{"formula": "Sr2YNbO6", "sg": "P2_1/c", "xc": "r²SCAN", "calculated band gap [eV]": 3.8, "experiment": "band gap 3.9 eV (powder, diffuse reflectance)"}
{"formula": "NaTiVO5", "sg": "Cc", "xc": "HSE06", "calculated band gap [eV]": 4.1}
{"formula": "NdMnPdGe2", "sg": "I-4m2", "xc": "r²SCAN", "remark": "4f levels left out", "calculated band gap [eV]": 0.0}
{"formula": "Sn3GeSe8", "sg": "P-3m1", "xc": "HSE06+D3(BJ)", "calculated band gap [eV]": 0.7}
{"formula": "NaZnFe2O4", "sg": "R-3m", "xc": "r²SCAN", "calculated band gap [eV]": 0.0}
{"formula": "Cs2NaBiBr6", "sg": "Fm-3m", "xc": "G0W0 with spin-orbit coupling", "calculated band gap [eV]": 4.4}
{"formula": "rhombohedral Pb2ScNbO6", "sg": "R3m", "xc": "r²SCAN+rVV10", "calculated band gap [eV]": 3.3, "experiment": "Pb2ScNbO6 (alloy, Pm-3m): band gap 3.2 eV (optical absorption edge)"}
{"formula": "SnGeO4", "sg": "Cmmm", "xc": "HSE06", "calculated band gap [eV]": 2.9}
{"formula": "LiPd2Pb", "sg": "Fm-3m", "xc": "GGA-PBE", "calculated band gap [eV]": 0.0}
{"formula": "FeVO(AsO4)", "sg": "C2/c", "xc": "r²SCAN+U", "calculated band gap [eV]": 1.2}
{"formula": "ZnGa2Te4", "sg": "I-42m", "xc": "HSE06", "calculated band gap [eV]": 1.3, "experiment": "ZnGa2Te4 (phase not stated): band gap 1.35 eV (298 K, structure uncertain)"}
{"formula": "ZrVC2", "sg": "R3m", "xc": "GGA-PBEsol", "calculated band gap [eV]": 0.0}
{"formula": "Rb2PbCl6", "sg": "Fm-3m", "xc": "HSE06@PBE", "calculated band gap [eV]": 2.4}
{"formula": "Ca2ZnSi3", "sg": "Imm2", "xc": "r²SCAN", "calculated band gap [eV]": 0.0}
{"formula": "Ti", "sg": "Fm-3m", "xc": "WC", "calculated band gap [eV]": 0.0, "experiment": "Ti (P63/mmc): band gap 0 eV (a metal, no gap)"}
{"formula": "Ta4Rh5Sb5", "sg": "I-4", "xc": "HSE06", "calculated band gap [eV]": 1.6}
{"formula": "Ba2ScNbO6", "sg": "P4/mmm", "case": "7.5 GPa", "xc": "r²SCAN+rVV10", "calculated band gap [eV]": 0.9}
{"formula": "Cr3Si-type Nb3Os", "xc": "r²SCAN", "calculated band gap [eV]": 0.0, "experiment": "band gap 0 eV (a metal, no gap)"}
{"formula": "LiSiBO4", "sg": "C222_1", "xc": "r²SCAN", "calculated band gap [eV]": 7.0}
{"formula": "zinc-blende InP", "sg": "F-43m", "case": "-0.75% uniaxial strain along [001]", "xc": "GW (G0W0 from LDA)", "calculated band gap [eV]": 1.2, "experiment": "unstrained InP (F-43m): band gap 1.42 eV"}
{"formula": "GaBP2", "sg": "P3m1", "xc": "GW (G0W0 from PBE)", "calculated band gap [eV]": 1.0}
{"formula": "FeZrOF5", "sg": "Cmcm", "xc": "GGA-PBE", "calculated band gap [eV]": 1.5}
{"formula": "Pb3Br4Cl10", "sg": "C2/m", "xc": "HSE06", "calculated band gap [eV]": 2.9}
{"formula": "C15 NaAu2", "xc": "WC", "calculated band gap [eV]": 0.0}